Measured properties

Experiments find that Na2PtH6 (Fm-3m, 36 atoms per cell) has a cell volume V of 395.4 Å³.
Experiment gives KAuF6 (R-3m, hexagonal axes, Z = 3, single crystal, single-crystal X-ray diffraction) a cell volume V of 356 Å³.